First-principles data

| Compound | Symmetry | Case | measured | Theory | Remark | Result |
|---|---|---|---|---|---|---|
| RuIr3 intermetallic | Cmmm, orthorhombic | - | - | DFT (LDA) | - | volume 13.6 Å³/atom |
| gadolinium vanadium oxide GdVO4 | P4/nbm, tetragonal | -3% uniaxial strain along [110] | - | DFT-PBEsol | - | lowest optical phonon at the zone centre (negative if imaginary) 103.8 cm⁻¹ |
| mercury fluoride HgF2 | P3m1, trigonal | - | - | DFT-r2SCAN | - | computed band gap 1.06 eV |
| strontium iron zinc phosphide SrFeZnP | P4/nmm, tetragonal | - | - | r2SCAN + spin-orbit coupling | - | magnetic anisotropy constant 0.28 MJ/m³; magnetic anisotropy energy 0.14 meV per magnetic atom |
| YMnAl2 | Cmcm | - | - | DFT-r2SCAN | - | site moments (Y) -0.16 μB; site moments (Mn) 3.60 μB; site moments (Al) -0.06 μB |
| molybdenum oxide MoO3 | Pc, monoclinic | - | - | r2SCAN+rVV10 | elastically unstable | elastic constant (C11) 54.9 GPa; elastic constant (C12) -10.7 GPa; elastic constant (C13) 41.2 GPa; elastic constant (C22) 113 GPa; elastic constant (C23) 55.0 GPa; elastic constant (C33) 194 GPa |
| 2H-MoSe2 | - | - | formation enthalpy = -234.2 kJ/mol (powder, 298.15 K, fluorine-combustion calorimetry) | vdW-DF-cx | - | energy of formation -0.69 eV/atom |
| AgSc2AsSe2 | I-4m2 | - | - | PET-OMAD-S (machine-learned potential) | - | lowest optical phonon at the zone centre (negative if imaginary) 31.62 cm⁻¹ |
| I4/mmm Ba2SnO4(001) grown on F-43m GaAs(110), lattice match 2 | - | - | - | r2SCAN+rVV10 with HSE06 band edges | - | valence offset (film less substrate) -2.53 eV; conduction offset (film less substrate) 0.588 eV |
| lithium copper chloride Li6CuCl8 | I4/mmm, tetragonal | - | - | r2SCAN+U | - | volume 17.8 Å³/atom |
| SbTeI | C2/m | holes | - | r2SCAN + spin-orbit coupling | The undoped crystal's own electrons and holes change the coefficient by 10 μV/K or more up to 10¹⁹ per cm³ at 900 K, and the second set's often at heavier doping and lower temperature too. Those values hang on the gap, and on giving electrons and holes the same relaxation time. r2SCAN usually makes a gap too narrow. HSE06 gives these bands a gap of 1.04 eV | Seebeck coefficient at 300 K (doping 1e+18 per cm³) 542 μV/K; Seebeck coefficient at 300 K (doping 1e+19 per cm³) 346 μV/K; Seebeck coefficient at 300 K (doping 1e+20 per cm³) 169 μV/K; Seebeck coefficient at 300 K (doping 1e+21 per cm³) 62 μV/K |
| Fe8O9 | P1 | - | - | r2SCAN+U | - | largest atomic moment 3.91 μB; magnetisation 0.00 T; lead of parallel spins over the best other order -63 meV per magnetic atom |